## Pb2RuI6 [P21/c]
HSE06 results
computed minimum direct band gap: 2.21 eV

## Al2CO [No. 26]
HSE06 results
computed minimum direct band gap: 3.59 eV

## K4TeO5 [No. 79]
HSE06 results
computed minimum direct band gap: 3.64 eV

## ThTc2O6 [No. 155]
r²SCAN results
computed minimum direct band gap: 1.49 eV

## Li3Mg2ZnN3 [I-4m2]
HSE06 results
computed minimum direct band gap: 3.04 eV

## SrZn2N2 [No. 141]
r²SCAN results
computed minimum direct band gap: 2.05 eV
lab value: SrZn2N2 (P-3m1): band gap 1.6 eV (powder)

## Sr4MnRuO8 [Cmmm]
r2SCAN+U results
computed minimum direct band gap: 0.33 eV

## Rb4Bi2O5 [No. 11]
r2SCAN+rVV10 results
computed minimum direct band gap: 2.61 eV

## Ba3SbI3 [No. 214]
r2SCAN+rVV10 results
computed minimum direct band gap: 1.58 eV

## Li2Ag4O3 [No. 12]
HSE06 results
computed minimum direct band gap: 2.10 eV

## BiCd2O2(AsO4) [No. 36]
HSE06 results
computed minimum direct band gap: 3.92 eV
ρ: 6.90 g/cm^3
formation energy ΔEcp relative to the most competing phases: -21 meV/atom

## Rb2NaBiBr6 [No. 225]
HSE06 results
computed minimum direct band gap: 4.11 eV

## CuAu-ordered AgInSe2 [No. 115]
HSE06 results
computed minimum direct band gap: 0.73 eV
lab value: AgInSe2 (chalcopyrite, I-42d): band gap 1.23 eV

## ZrNF [No. 14]
HSE06 results
computed minimum direct band gap: 3.75 eV
ρ: 5.45 g/cm^3
formation energy ΔEcp relative to the most competing phases: -95 meV/atom

## Cs3Mo5S10Cl3 [No. 4]
r²SCAN results
computed minimum direct band gap: 1.55 eV

## Cs2HfO3 [No. 63]
HSE06 results
computed minimum direct band gap: 5.54 eV

## NbSe2Br2 [No. 12]
r2SCAN+D4 results
computed minimum direct band gap: 1.18 eV

## RbTlTe2 [I-4]
HSE06 results
computed minimum direct band gap: 0.80 eV

## SbPO4 [No. 11]
HSE06 results
computed minimum direct band gap: 5.88 eV

## HgAl2Te4 [No. 82]
HSE06 results
computed minimum direct band gap: 1.92 eV

## Zn2MnCr3O8 [P2/c]
r2SCANh results
computed minimum direct band gap: 2.60 eV
ρ: 5.41 g/cm^3

## RbI2F [P4/mmm]
HSE06 results
computed minimum direct band gap: 1.93 eV
computed band gap with SOC: 1.59 eV

## LiCaAlN2 [P21/c]
HSE06 results
computed minimum direct band gap: 4.04 eV

## CsNaSe [No. 129]
GGA-PBE results
computed minimum direct band gap: 2.13 eV